DFT results

We ran r²SCAN on Y₂Ru₅InB₂ [P4/mbm] and found that its Im ε_inter at ħω = 0.5 eV is 59, its Im ε_inter at ħω = 0.75 eV is 47, its Im ε_inter at ħω = 1 eV is 45, its Im ε_inter at ħω = 1.25 eV is 26, its Im ε_inter at ħω = 1.5 eV is 22 and its Im ε_inter at ħω = 2 eV is 12.
When C₁₀H₂₀O₂Si [P1̄] is calculated with r2SCAN+rVV10, the per-atom electron population of the occupied O(2p) states is 5.1 and the O 2p-band center vs. VBM (occupied states) is -3.59 eV.
When a Pd(001)/YAlO₃(001) stack is calculated with r2SCAN+rVV10, the interfacial distance is 1.85 Å.
Measurements on unstrained Mn2CoGa (F-43m) find a saturation moment per atom of 0.5125 μB (polycrystal, 5 K, SQUID VSM magnetisation). When Mn₂CoGa [F4̄3m] (biaxially strained by +2.4% in the (001) plane) is calculated with PBEsol+SOC, the magnetic moment per atom is 1.81 Bohr magnetons per atom.
We ran TM on the neutral silver vacancy (V_Ag) in La₂AgSi [P2₁/m] (32-atom simulation cell) and found that its DOS within ~0.4 eV of EF is 1.014 states/eV per atom.
We ran rev-vdW-DF2 on CClF₃ (chlorotrifluoromethane) [Cmc2₁] and found that its ΔEf is -1.48 eV/atom.
We ran r²SCAN on TmRuB₂ [Pnma] and found that its ΔEf is -0.72 eV/atom.
We ran r2SCAN+U on Co2Ti3Nb(PO4)6 [R3] and found that its electric field gradient (EFG) Vzz at niobium nuclei is -3.74 ×10²¹ V/m², its electric field gradient asymmetry η at the niobium nucleus is 0.00, its modulus of the niobium nuclear quadrupole coupling e²Qq/h is 28.9 MHz and its Nb NQR frequency ν_NQR (highest line) is 4.82 MHz.
When Cu2PtGa [F-43m] is calculated with r²SCAN, the real part of the relative permittivity at 633 nm is -7.1 and the optical dielectric constant (imaginary part, 633 nm) is 6.1.
When TaMoPt₂ [Cmmm] is calculated with GGA-PBEsol, the ΔEf is -0.50 eV/atom.
We ran r2SCAN+rVV10 on the (010) face of PuTe₃ [Cmcm] (terminated by 2 Te, with Pu beneath) and found that its electron work function is 5.04 eV.
As measured, Cs3Sb2Cl9 (orthorhombic beta phase, Pnma) has an optical gap of 2.98 eV (UV-vis diffuse reflectance). When α-cesium antimony chloride [P321] (cell and ions relaxed in r2SCAN+rVV10) is calculated with G₀W₀@HSE06, the computed minimum vertical gap between the valence and conduction bands is 4.19 eV.
When Pr2NiO4 [I4/mmm] is calculated with r2SCAN+U and HSE06, the highest longitudinal-optic (LO) polar mode frequency is 743 1/cm.
When a lithium dopant on a magnesium site (Li_Mg) in MgGa₂SiN₄ [I4̄2m] (at the chemical potential limit most favorable to the defect) is calculated with r2SCAN with HSE06 band edges (remark: further charges may be stable), the charge-state 0 formation energy (EF at the VB maximum) is 2.01 eV and the charge-state -1 formation energy (EF at the VB maximum) is 3.06 eV.
When the (001) face of Ba₃Te₄O₁₁ [P1̄] (terminated by O (out of BaO₃), with Te, BaO₂ (out of BaO₃) and O beneath) is calculated with r²SCAN, the computed surface bandgap Eg is 3.68 eV.
We ran r2SCAN with spin–orbit coupling on n-type conduction in ZnInAlO₄ [Cmcm] and found that its thermopower S with 1e+18 carriers/cm³ at 900 K is -476 μV K⁻¹, its thermopower S with 1e+19 carriers/cm³ at 900 K is -281 μV K⁻¹ and its thermopower S with 1e+20 carriers/cm³ at 900 K is -113 μV K⁻¹.
We ran r²SCAN on GaRhO₄ [P2₁/c] and found that its Ga-4s N(EF) per eV per Ga atom is 0.003, its Ga-4p N(EF) per eV per Ga atom is 0.005, its Rh-4d N(EF) per eV per Rh atom is 0.24 and its O-2p N(EF) per eV per O atom is 0.093.
When MgAgZn [Cmcm] is calculated with r²SCAN, the volume is 17.7 Å^3/atom.
We ran r²SCAN on Rh₂In₂Ga [P4/mbm] and found that its real part of the relative permittivity at 633 nm is 2.3 and its optical dielectric constant (imaginary part, 633 nm) is 17.
We ran r²SCAN on MgRh3In3 [R-3m] and found that its electric field gradient (EFG) Vzz at indium nuclei is 15.8 ×10²¹ V/m², its electric field gradient asymmetry η at the indium nucleus is 0.27, its modulus of the indium nuclear quadrupole coupling e²Qq/h is 294 MHz and its In NQR frequency ν_NQR (highest line) is 48.8 MHz.
When Ba₄Pd₃Cu [Pmm2] is calculated with r²SCAN, the ΔEf is -0.45 eV/atom.
We ran r²SCAN on orthorhombic SrCuO₂ and found that its magnetic moment per atom is 0.25 Bohr magnetons per atom.
When CS₂ (carbon disulfide) [Cmce] (under an applied pressure of 4 GPa) is calculated with HSE12s, the computed energy gap is 3.16 eV.
When Cd₅Te₄S [R3m] is calculated with r2SCAN+rVV10, the per-atom electron population of the occupied Cd(4d) states is 10, the Cd 4d-band center vs. VBM (occupied states) is -8.40 eV, the per-atom electron population of the occupied Te(5s) states is 1.9, the Te 5s-band center vs. VBM (occupied states) is -10.87 eV, the per-atom electron population of the occupied Te(5p) states is 5.1 and the Te 5p-band center vs. VBM (occupied states) is -2.08 eV.
When NaMgInBr6 [P-31c] is calculated with r2SCAN+rVV10, the average net Bader charge per Na atom is 0.88 e, the average net Bader charge per Mg atom is 1.71 e, the average net Bader charge per In atom is 1.55 e and the average net Bader charge per Br atom is -0.69 e.
When Mn₂VO₃(PO₄) [Cm] is calculated with r2SCAN+U, the magnetic moment per atom is 0.91 Bohr magnetons per atom.
As measured, PtAl (P213) has a density of 12.8 g/cm³ (X-ray). When PtAl [Pnma] is calculated with GGA-PBEsol, the mass per unit volume is 12.21 g/cm3, the mean NN distance is 2.531 Å, the length of lattice vector a is 5.401 Å, the b-axis lattice constant is 4.131 Å, the unit-cell parameter c is 5.417 Å and the mean nearest-neighbour (NN) distance of aluminum for a coordination number of 6 is 2.591 Å.
We ran r²SCAN on CaLa₂Mg₂ [Cmcm] and found that its ΔEf is -0.07 eV/atom.
When ScMoSi [P4/nmm] is calculated with r2SCAN, from the Fermi surface, the average plasma frequency is 4.21 eV.
We ran GGA-PBEsol on the (110) surface of ScTi3Zn4 [Im-3m] and found that its E_surf is 1.84 J m⁻².
When n-type conduction in PtAsP [P2₁3] is calculated with r2SCAN with spin–orbit coupling (remark: The undoped crystal's own electrons and holes change the coefficient by 10 μV/K or more up to 10¹⁹ per cm³ at 900 K, and the second set's often at heavier doping and lower temperature too. Those values hang on the gap, and on giving electrons and holes the same relaxation time. r2SCAN usually makes a gap too narrow. HSE06 gives these bands a gap of 1.10 eV), the thermopower S with 1e+18 carriers/cm³ at 300 K is -402 μV K⁻¹, the thermopower S with 1e+19 carriers/cm³ at 300 K is -215 μV K⁻¹, the thermopower S with 1e+20 carriers/cm³ at 300 K is -81 μV K⁻¹ and the thermopower S with 1e+21 carriers/cm³ at 300 K is -59 μV K⁻¹.
We ran r2SCAN+D3(BJ) on C₄H₅BrN₂O [P1̄] (under an applied pressure of 3 GPa) and found that its computed direct gap Eg,dir is 3.733 eV.